Simulation summary

At the PET-OMat-S+D3(BJ) (machine-learned potential) level, W2MoSe6 (P-6m2) (at 0.5 GPa) shows a volume of 20.2 Å³ per atom. At the r²SCAN+U+rVV10 level, CsW3Cl9 (P-3) shows a vibrational free energy (50 K) of 32 meV/atom, a vibrational free energy (100 K) of 28 meV/atom, a vibrational free energy (200 K) of 7 meV/atom, a vibrational free energy (298 K) of -24 meV/atom, a vibrational free energy (600 K) of -162 meV/atom and a vibrational free energy (1000 K) of -403 meV/atom. At the rVV10 level, C2N4O4S3 (C2/c) (at 1.5 GPa) shows a volume of 13.8 Å³ per atom. In experiments on C2N4O4S3 (C2/c) at ambient pressure, the volume is 15.61 Å³/atom (293 K, diffraction). According to r2SCAN, Hf3Zr2TaN6 (C2/m) has a plasma frequency of 6.95 eV, a rms Fermi velocity of 8.18 ×10⁵ m/s, a resistivity times mean free path of 8.83 ×10⁻¹⁶ Ω m², a lowest plasma frequency of 6.32 eV, a highest plasma frequency of 7.30 eV and a resistivity times mean free path along best axis of 8.07 ×10⁻¹⁶ Ω m². According to r²SCAN+rVV10, Cu2CdIn2Se5 (Cm) has a bulk over shear modulus of 3.02, a longitudinal sound speed of 3.94 km/s, a transverse sound speed of 1.89 km/s, a mean sound speed of 2.13 km/s, a Debye temperature of 216 K and a minimum lattice thermal conductivity of 0.50 W/(m K). At the PBEsol level, TiVO3 (Pm-3m) (remark: not the ground state) shows a formation energy of -2.00 eV per atom. At the HSE06 level, YFeW2O8 (P-1) shows an electronic permittivity of 4.94, a refractive index of 2.22, a birefringence of 0.205, a reflectance below the gap of 0.144 and an electronic polarisability of 19.5 Å³ per formula unit. According to r²SCAN+U, BiCu2F8 (I222) has a site moments (Bi) of -0.13 μB and a site moments (Cu) of 0.76 μB. According to r2SCAN, ordered SnS0.8Te0.2 (R-3m) has a formation energy of -0.37 eV per atom. At the PBEsol level, a thin film exposing the (110) face of TmTl (about 11 Å thick) shows a work function of 3.52 eV. At the r²SCAN+rVV10 level, Ba6BiSe4 (Cmcm) shows a states at the Fermi level of 0.12 per eV per atom. At the r2SCAN level, CoNiPt2 (P4/mmm) shows a volume of 13.3 Å³ per atom. According to r2SCAN, TiV5Mo4 (P4/mmm) has a mean Bader charge (Ti) of 0.76 e, a mean Bader charge (V) of 0.42 e and a mean Bader charge (Mo) of -0.72 e. According to r2SCAN, protoamphibole Mg7Si8O22F2 has an electron mass (along a) of 0.46 m_e, an electron mass (along c) of 0.49 m_e and an electron mass (along b) of 0.49 m_e. According to r²SCAN+rVV10, C13H13N (P21) has a mean Bader charge (C) of 0.07 e, a mean Bader charge (H) of 0.03 e and a mean Bader charge (N) of -1.29 e. According to r2SCAN, La2PtO4 (Cmce) has a cohesive energy with spin-orbit coupling of 6.27 eV/atom.